formula	space group	system	measured	method	result
Hg2CrO4	P2/c, no. 13	-	-	the Bethe-Salpeter equation (on r2SCAN's bands)	binding energy of the lowest singlet exciton by the Bethe-Salpeter equation 0.402 eV; height of the first bright exciton above the lowest singlet 0.000 meV; separation of the lowest singlet from the first that isn't dark 0.000 meV
RbBaBiBr2	P4/nmm	-	-	r2SCAN, for the best-conducting or the mean polarisation	energy of the lowest plasmon for the best-conducting or the mean polarisation 2.18 eV
GaAlPSe	R-3m	-	-	HSE06	computed band gap 1.63 eV
Y2Nb2N4SeS	P3m1, no. 156	(2,2) superlattice	-	PBEsol	volume 14.9 Å³/atom
PbSiO4	I41/amd, no. 141	-	-	r2SCAN	hole mass in the heaviest direction 7.72 mₑ; holes' distance to the next band at their edge 0.14 eV; electrons' least distance to the next band, among the states near their edge 1.92 eV; holes' least distance to the next band, among the states near their edge 0.11 eV; distance from the electrons' edge to the other spin's 0.00 eV; distance from the holes' edge to the other spin's 0.00 eV
Mo (molybdenum)	-	-	plasma energy = 7.46 eV (Drude fit by eye to infrared optical constants); Mo (Im-3m): product of resistivity and mean free path = 7.7 10⁻¹⁶ Ω m² (film, 295 K, by Fuchs' model, Fuchs-Sondheimer fit of resistivity against thickness)	PBE	density of states within about 0.2 eV of the Fermi level 0.622 states/eV per atom; mean Fermi velocity 8.047 10⁵ m/s; Drude plasma energy (mean over directions) 8.844 eV; resistivity times mean free path, ρλ (mean over directions) 5.848 10⁻¹⁶ Ω m²
RbMgSb	P4/nmm	-	-	PBE	volume 34.8 Å³/atom
RuCoNiGe6	P3m1, no. 156	arsenic dopant on a germanium site (next to 1 Co, 6 Ge and 3 Ru), on 1 of 24 sublattice sites	-	r2SCAN	density of states within about 0.4 eV of the Fermi level 0.435 states/eV per atom
YNiAsH	P3m1, no. 156	-	-	r2SCAN	density 6.66 g/cm³; energy above competing phases -40 meV/atom; cohesive energy 4.49 eV/atom; states at Fermi level 0.23 per eV per atom
Mn3Os	Cmcm	-	-	r2SCAN	density 10.72 g/cm³; cohesive energy 4.52 eV/atom; states at Fermi level 0.70 per eV per atom
LaRu2P2	I4/mmm, no. 139	-	-	r2SCAN	phonon-limited resistivity at 300 K along the best direction in r2SCAN 26.54 μΩ cm; ratio of the highest to the lowest resistivity by direction in r2SCAN 2.47; phonon-limited resistivity at 77 K by Ziman's formula in r2SCAN 8.00 μΩ cm; rise of the phonon-limited resistivity with temperature at 300 K in r2SCAN 0.36 % per K; Drude lifetime of the electrons at 300 K 5.8 fs; plasma energy in r2SCAN 4.36 eV
B2NP	Amm2, no. 38	-	-	PET-MAD-S 1.6+D3(BJ) (machine-learned potential)	lowest optical phonon at the zone centre (negative if imaginary) 400.1 cm⁻¹